First-principles data

1. Ba-Au-Bi compound BaAuBi₂ in Cmcm, orthorhombic: r²SCAN+rVV10 calculated energy band gap 0.0 eV
2. Li2GeF6 in P42/mnm, at 300 K: r²SCAN phonon frequency below which 50% of the heat is carried for a grain size of 100 nm 86 cm-1, phonon frequency below which 90% of the heat is carried for a grain size of 100 nm 254 cm-1
3. Ti-Cr-Rh compound Ti₂CrRh in P4/mmm, tetragonal: r²SCAN near-Fermi-level density of states (DOS, window half-width ≈ 0.2 eV) 0.770 states/eV per atom, ⟨v_F⟩ 3.282 10⁵ m/s
4. TlCuCd3Zn7Co2S13 in Cm: r²SCAN largest local moment 2.34 μB, saturation magnetisation μ_0M_s 0.00 T, energy gain of the FM state over the most stable alternative spin configuration -78 meV per magnetic atom
5. yttrium(III) fluoride in P3̄c1, trigonal: r²SCAN bulk modulus K 137 GPa
6. dititanium trisulfide in C2/c, monoclinic: r²SCAN per-atom electron population of the occupied Ti(3d) states 2.8, normalized first moment of the occupied Ti 3d projected density of states about E_F -3.08 eV, per-atom electron population of the occupied S(3p) states 4.6, normalized first moment of the occupied S 3p projected density of states about E_F -4.13 eV
7. calcium copper phosphide (Ca₂Cu₃P₄) in Ibam, orthorhombic: r²SCAN shear modulus G 56.4 GPa, modulus of elasticity 139 GPa, Poisson's ratio (μ) 0.23, density ρ 4.36 g/cm^3, bulk modulus under hydrostatic loading 86.1 GPa, universal anisotropy index A^U 0.27
8. barium palladium tin antimonide (BaPd₂SnSb) in P2₁/m, monoclinic: r²SCAN ε′(633 nm) -7.3, imaginary part of the dielectric function at 633 nm 8.7
9. Hf2Nb3TiC6 in C2/m, (100) surface, 4.8 Å film: r²SCAN+SOC (remark: doubtful: it includes the strain energy of another functional's geometry) surface energy σ 3.7 J/m2
10. PbYb2S4 in Pnma, (102) surface, ending in Pb2S over S: r²SCAN+rVV10 perpendicular relaxation of the outermost sulfur atoms away from the slab's central plane 0.10 Å
11. Mn-Zn compound MnZn in P4/nmm, tetragonal: r²SCAN Mn-3d N(E_F) per eV per Mn atom 0.46, Zn-3d N(E_F) per eV per Zn atom 0.008
12. triclinic zinc molybdenum oxide: r²SCAN hole effective mass at 14° from the a* axis 9.3 m0, hole effective mass at 16 degrees from the crystallographic c direction 17 m0, hole mass m_h at 6° off the b-axis 21 m0
13. Sc2ZrFe3Ge3 in Pnma, double counting: fixed, bands: pbesol, kelvin: 600: PBEsol+DMFT at 600 K with a fixed double counting magnetic-ion character at the poorer band edge in DMFT, set to 0 if gapless or if a wide band determines the gap 0.00 %
14. Sc2CoPd in P4/mmm: r²SCAN + SOC local orbital moment on Co for spin quantisation along the c axis 0.050 μB, orbital moment per Co atom (M ∥ a) 0.048 μB
15. caesium silver bismuth chloride double perovskite: BLYP average volume per atom 35 Å³ per atom [experiment: volume = 31.43 Å³/atom (293 K, diffraction)]
16. LaAg₂BiO₂S₂ in P4mm, tetragonal: r²SCAN ΔE_hull 48 meV atom⁻¹, crystal binding energy relative to isolated atoms 4.40 eV/atom, density ρ 7.45 g/cm^3, SOC-corrected formation energy -1.402 eV/atom
17. Th-Ir-Zn compound ThIr₂Zn₂ in P4/mmm, tetragonal: r²SCAN formation energy per atom -0.6 eV/atom
18. cesium palladium fluoride (Cs₃PdF₅) in P4/mbm, tetragonal: HSE calculated direct gap E_g^dir 4.73 eV, calculated band gap with SOC 4.60 eV, calculated minimum direct band gap with spin-orbit coupling 4.62 eV
19. betaII-lithium iron orthosilicate: HSE high-frequency dielectric constant 2.91, index of refraction 1.71, birefringence 0.040, sub-bandgap reflectance 0.068, electronic contribution to the polarizability 7.63 Å³ per formula unit
20. W-Co-Mn-Ni compound W₆CoMn₂Ni₃ in P4mm, tetragonal: PET-OMat-S (machine-learned potential) formation energy per atom 0.1 eV/atom
21. francium hydride (FrH₂) in C2/m, monoclinic: r²SCAN+rVV10 principal EFG component V_zz at the Fr site 8.60 ×10²¹ V/m², η of the EFG at Fr 0.16
22. copper plutonium bromide (Cu₂PuBr₆) in P2₁/c, monoclinic: r²SCAN+rVV10 shifted to the HSE06 gap calculated absorption edge offset above E_g 0.02 eV, lowest photon energy with direct absorption coefficient α_dir ≥ 10 μm⁻¹ 1.40 eV, direct-transition absorption coefficient α(589 nm) 21 per μm, maximum theoretical PV efficiency for a 0.5-micrometer-thick absorber (direct absorption only) 32.6 %
23. AgAuTeSe₃ in P2₁/m, monoclinic, substitutional Cl on the Se site (Cl_Se), site 2e at 0.4 0.25 0.35: HSE (remark: further charges may be stable) (0/1+) thermodynamic transition level above the valence band edge 0.20 eV, (0/1+) thermodynamic transition level below the conduction band edge 0.02 eV
24. ScInSnBr6 in P312: r²SCAN+rVV10 electron effective mass in the ab plane 10 m0, c-axis electron effective mass 2.7 m0